Computed values

## Hf–Ba–Zr–O glass (14.4 at.% Hf, 14.1 at.% Ba, 9.5 at.% Zr and 62 at.% O)
r2SCAN+rVV10 results
remark: a learned potential made the glass
Cahill-Watson-Pohl minimum thermal conductivity at room temperature: 0.68 W m-1 K-1
high-T Cahill-Watson-Pohl minimum thermal conductivity: 0.72 W m-1 K-1
longitudinal acoustic (LA) sound velocity vLA: 4.09 km/s
shear wave velocity: 2.09 km/s

## Ge1 Hg2 Na2 Sn1 [P-6m2]
DFT-PBEsol results
density of states within about 0.2 eV of the Fermi energy: 0.327 states/eV per atom

## calcium aluminum germanide CaAl2Ge2 [P-3m1]
DFT-HSE06 results
lowest optical phonon frequency at Γ (imaginary shown as negative): 87.68 cm^-1

## Hf1 O1 Se1 [P4/nmm], -2.25% (110) biaxial strain, out-of-plane dimension fixed
DD-r2SCANH results
calculated direct band gap: 1.482 eV

## indium tantalate [I4_1md]
DFT-r2SCAN results
maximum e33 over all directions: 0.53 C/m2
largest longitudinal piezoelectric charge coefficient: 1.3 pC/N
maximum shear piezoelectric coefficient d: 1.5 pC/N
magnitude of the hydrostatic piezoelectric coefficient dh: 1.4 pC/N
maximum g33 over all directions: 7.3 mV m/N
largest electromechanical coupling k_t²: 0.4 %

## Co-Ni-Pd compound Co4Ni4Pd [I4/mmm]
r2SCAN+DMFT at 600 K with a fixed double counting, paramagnetic results
calculated paramagnetic-phase band gap from dynamical mean-field theory: 0.0 eV
largest equal-time local moment ⟨m_z²⟩^(1/2) from dynamical mean-field theory (DMFT): 1.60 μ_B
largest long-time local moment (z component, paramagnetic DMFT): 0.74 μ_B

## Mg-In-Ga compound MgInGa [F-43m]
DFT-r2SCAN results
n(In 5s) per atom summed over filled states: 1.1
occupied In 5s band center relative to the Fermi level: -6.15 eV
n(In 5p) per atom summed over filled states: 2.2
occupied In 5p band center relative to the Fermi level: -3.59 eV
n(Ga 4s) per atom summed over filled states: 1.2
occupied Ga 4s band center relative to the Fermi level: -7.07 eV

## alpha-germanium selenide [Pnma]
r2SCAN+rVV10 results
pressure coefficient of the band gap dE_g/dP: -61.9 meV/GPa
calculated volumetric deformation potential of the energy gap: 1.59 eV
calculated direct-gap volume deformation potential aV: 1.59 eV
bulk modulus B: 25.8 GPa
experiment: bulk modulus = 37.9 GPa

## RbCrF6 [R-3]
r2SCAN+U results
nearest-neighbour Cr–F distance: 1.77 angstrom
nearest-neighbour Rb–F distance: 2.94 angstrom

## Zr2V3Si4 [P21/c], (100) surface
DFT-r2SCAN results
E_vac − EF: 4.54 eV

## Sr3Zn2Ga2 [C2/m]
DFT-r2SCAN results
unsigned quadrupole coupling constant (QCC) of Ga: 14.4 MHz
highest pure quadrupole resonance frequency of gallium: 7.20 MHz

## MgGeN2 [I-42d], Ge vacancy
r2SCAN with HSE06 band edges results
number of singly occupied orbitals in the +4 charge state: 0.00
number of singly occupied orbitals in the +3 charge state: 1
number of singly occupied orbitals in the +2 charge state: 0.00
number of singly occupied orbitals in the +1 charge state: 1
number of singly occupied orbitals in the 0 charge state: 0.00
number of singly occupied orbitals in the -1 charge state: 1

## AgMgScF6 [P-31c]
DFT-r2SCAN results
Frohlich constant for electrons: 4.25
binding energy of the electron polaron: 205 meV
m*_pol (electron): 1.8 mₑ
mean longitudinal optical phonon energy: 45 meV

## disilicon dinitride oxide [Cmc2_1], interstitial titanium (Ti_{i}) diffusion, orthorhombic, q = +2, unpaired electrons: 2
DFT-HSE06 results
migration barrier along [0 0 1]: 0.87 eV

## Mg2AsN3 [Cmc21]
HSE06 with spin-orbit coupling where it matters, over all directions results
electron effective mass m*: 0.30 mₑ

## C26H16N2S2 [P-1]
r2SCAN+rVV10 results
mean atomic volume: 9.8 Å³ per atom
experiment: volume = 10.41 Å³/atom (293 K, diffraction)

## Ir-In compound IrIn3 [P4_2/mnm], (111) facet, outermost layer a half-occupied layer of In, subsurface In
DFT-r2SCAN results
isotropic surface stress f (tensile positive): 1.9 N/m

## barium manganese tantalum oxide Ba2MnTaO6 [Pnma]
r2SCAN+U results
nearest-neighbour Ta–O distance: 1.93 angstrom
nearest-neighbour Mn–O distance: 1.96 angstrom
nearest-neighbour Ba–O distance: 2.78 angstrom

## pyrochlore iron(III) fluoride, calculated at 300 K
r2SCAN+U results
heat-carrier mean free path (median): 29 nm
median group velocity of heat-carrying phonons: 3.1 km/s
median phonon lifetime (heat-carrying modes): 9.5 ps

## yttrium platinum sulfide Y4PtS2 [Cmcm], (001) facet, outermost layer S, subsurface Y and S and, on the other side, outermost layer Y, subsurface YPt
DFT-r2SCAN results
surface energy averaged over both terminations: 1.11 J/m^2
average tensile surface stress (τ11 + τ22)/2: 0.0 N/m

## Hf-Ti-Ru-Al compound HfTi2Ru4Al [Pmmm]
DFT-r2SCAN results
K0: 222 GPa

## Cu1 Ge1 In1 Se4 [I-4], holes
r2SCAN with spin–orbit coupling results
remark: The undoped crystal's own electrons and holes change the coefficient by 10 μV/K or more up to 10¹⁸ per cm³ at 900 K, and the second set's often at heavier doping and lower temperature too. Those values hang on the gap, and on giving electrons and holes the same relaxation time. r2SCAN usually makes a gap too narrow. HSE06 gives these bands a gap of 1.64 eV
Seebeck coefficient α for a doping density of 1e+18/cm³ at 900 K: 658 μV/K
Seebeck coefficient α for a doping density of 1e+19/cm³ at 900 K: 560 μV/K
Seebeck coefficient α for a doping density of 1e+20/cm³ at 900 K: 366 μV/K
Seebeck coefficient α for a doping density of 1e+21/cm³ at 900 K: 187 μV/K

## Zr2Al2O7 glass, C_{Al} defect
DFT-HSE06 results
remark: this method failed its lab check; a learned potential made the glass
SD of the (+1/0) level above EV over sites: 0.56 eV
SD of the (0/-1) level above EV over sites: 0.41 eV
SD of the (+1/-1) level above EV over sites: 0.41 eV

## magnesium silver vanadium oxide MgAgVO4 [I-4]
DFT-r2SCAN results
lowest optical phonon frequency at Γ (imaginary shown as negative): 52.11 cm^-1
mean phonon thermal conductivity κph at a temperature of 300 K: 1.427 W m-1 K-1
phonon thermal conductivity perpendicular to the c-axis at room temperature: 1.482 W m-1 K-1
κL along the c axis at room temperature: 1.315 W m-1 K-1
Tr(κL)/3 at room temperature with zero isotopic mass variance: 1.429 W m-1 K-1